{"formula": "In4Te3", "sg": "Pnnm", "xc": "r2SCAN+rVV10", "energy above the convex hull [meV/atom]": 0.0, "crystal binding energy relative to isolated atoms [eV/atom]": 2.96, "density ρ [g/cm³]": 6.22, "SOC-corrected formation energy [eV/atom]": -0.372, "experiment": "formation enthalpy -235.5 kJ/mol (powder, 298.15 K, bomb calorimetry of the reaction with Te to InTe)"}
{"formula": "tetragonal CuInS2(110) on orthorhombic InS(100)", "xc": "r2SCAN+rVV10 with HSE06 band edges", "valence band offset of CuInS2 with respect to InS [eV]": 1.24, "conduction band offset of CuInS2 with respect to InS [eV]": 0.54}
{"formula": "MgZnGeO4", "sg": "Imma", "xc": "DFT-r2SCAN", "Zn 3d orbital occupancy per atom": 9.9, "occupied Zn 3d band center relative to the valence band maximum [eV]": -4.27, "Ge 4s orbital occupancy per atom": 0.5, "occupied Ge 4s band center relative to the valence band maximum [eV]": -7.66, "Ge 4p orbital occupancy per atom": 1.0, "occupied Ge 4p band center relative to the valence band maximum [eV]": -4.51}
{"formula": "YRhSbO", "sg": "P4/nmm", "xc": "DFT-r2SCAN", "DOS at the Fermi level [per eV per atom]": 0.44}
{"formula": "Mg3Cd3S4Se2", "sg": "P3m1", "case": "-1.5% biaxial strain in the (0001) plane", "xc": "GAM", "cell volume per atom [Å³/atom]": 25.9}
{"formula": "LaTiGe3", "sg": "P63/mmc", "case": "(10-11) face, terminated by 2 Ge over Ti", "xc": "DFT-r2SCAN", "work function [eV]": 4.57}
{"formula": "TiNBr/ZnPS3 vdW heterojunction", "xc": "r2SCAN+rVV10 with HSE06 band edges", "remark": "this method failed a lab check: barrier for holes", "valence band offset of ZnPS3 with respect to TiNBr [eV]": 0.196}
{"formula": "WV2C3", "sg": "Amm2", "xc": "DFT-PBEsol", "wavenumber of the lowest-lying optical phonon at the Brillouin zone centre (negative if imaginary) [cm-1]": 145.3}